Experimental results

compound	cell volume (lab-measured) [Å³]
Bi2Cs (C15, Fd-3m, Z = 8)	925.7
H9C6N2Cl (P212121, Z = 4, 100 K, diffraction)	719.2
Rb2CoH12Se2O14 (P21/c, 62 atoms per cell, 293 K, diffraction)	724.5
Ba0.5Sr0.5MnO3 (alloy, 4H hexagonal perovskite, P63/mmc, 20 atoms per cell, 300 K, powder XRD)	244.5
LaBi (rock salt, Fm-3m, Z = 4)	284.9
GdCo3 (rhombohedral, R-3m, hexagonal axes, 36 atoms per cell)	539.2
XeF2 (I4/mmm, Z = 2, diffraction)	130.1
Nb3Al (Pm-3n, Z = 2)	139.2